Formula & Space group & Case & Theory & Volume [Å³ per atom] & experiment \\
\hline
AsBrSr2 & R-3m, rhombohedral & - & r2SCAN & 33 & - \\
Cu3Pt2 & P-3m1, trigonal & - & WC & 15 & - \\
Li14N5 & R-3m, rhombohedral & - & r2SCAN & 9 & - \\
Br3K7Mn2O6 & P-6, hexagonal & - & r2SCAN & 30 & - \\
cubic barium fluoride & Fm-3m, cubic & under an applied pressure of 4 GPa & PBE+D3(BJ) & 19 & BaF2 (Fm-3m) at ambient pressure: volume 19.86 Å³/atom (diffraction) \\
rock-salt ScS & Fm-3m & +1.5% uniaxial strain along [110] & r2SCAN & 18 & unstrained ScS (Fm-3m): volume 17.23 Å³/atom (diffraction) \\
CdZnSiTe4 & I-4 & - & HSEsol & 30 & - \\
C2SiW & P-4m2, tetragonal & - & SCAN & 12 & - \\
Au3Rb5S4 & C2, monoclinic & - & r²SCAN+rVV10 & 35 & - \\
OsS2 & Pnnm & - & PBEsol & 15 & OsS2 (Pa-3): volume 14.79 Å³/atom (diffraction) \\
half-Heusler yttrium platinum antimonide & - & - & PBEsol & 23 & volume 23.05 Å³/atom (diffraction) \\
GaO6TaTi & P4_2nm, tetragonal & - & HSE06 & 11 & - \\
GaO(OH) (gallium oxyhydroxide) & Cm, monoclinic & - & r2SCAN & 8 & GaO(OH) (Pnma): volume 8.22 Å³/atom (293 K, diffraction) \\
cristobalite-type boron arsenate & - & - & r2SCAN & 11 & volume 11.26 Å³/atom (diffraction) \\
LaH & P63/mmc & - & PBEsol & 17 & - \\
ZrTiO4 & I-4m2 & - & rigid-ion Morse (force field) & 13 & - \\
C2NiO6Sn & R-3, rhombohedral & - & PBE+U & 12 & - \\
Ba2IrO6Sr & R-3, rhombohedral & - & r2SCAN & 16 & Ba2IrO6Sr (R-3m): volume 15.63 Å³/atom (298 K, diffraction) \\
Sn4Ge9Si3 & Cm & -2% biaxial strain in the (100) plane & PBE & 25 & - \\
CsNb3O10Pb2 & Pmc2_1, orthorhombic & - & r2SCAN & 15 & - \\
Be2NiTi & Fm-3m, cubic & - & r2SCAN & 10 & - \\
AlNb & I4_1/amd, tetragonal & - & PET-MAD-S 1.6 (machine-learned potential) & 17 & - \\
CoMn2Sb2V & P-4m2, tetragonal & - & r2SCAN & 18 & - \\
BaPt & P6_3/mmc, hexagonal & - & r2SCAN & 30 & volume 30.01 Å³/atom (293 K, diffraction) \\
Ba2NH (barium nitride hydride) & R-3m, rhombohedral & under biaxial strain of -0.5% in the (0001) plane & RPBE & 25 & unstrained Ba2NH (R-3m): volume 23.97 Å³/atom (293 K, diffraction) \\
CoCsO2 & Immm, orthorhombic & - & r²SCAN+U & 21 & - \\
tetragonal magnesium cobalt hydride & - & - & r2SCAN & 8 & - \\
α-germanium monotelluride & - & under biaxial strain of +2% in the (0001) plane & MACE-MPA-0 (machine-learned potential) & 29 & unstrained GeTe (Fm-3m): volume 27.27 Å³/atom (diffraction) \\
NiAs-type CuSn & P6_3/mmc, hexagonal & - & r2SCAN & 19 & volume 19.33 Å³/atom (diffraction) \\
F6FeNaSr & P3, trigonal & - & r²SCAN+U & 13 & F6FeNaSr (P212121): volume 14.51 Å³/atom (diffraction) \\
CrSBr (chromium sulfur bromide) & Pmmn, orthorhombic & - & r²SCAN+rVV10 & 22 & - \\
AsF7Pb & P-1, triclinic & - & r²SCAN+rVV10 & 13 & volume 13.17 Å³/atom (diffraction) \\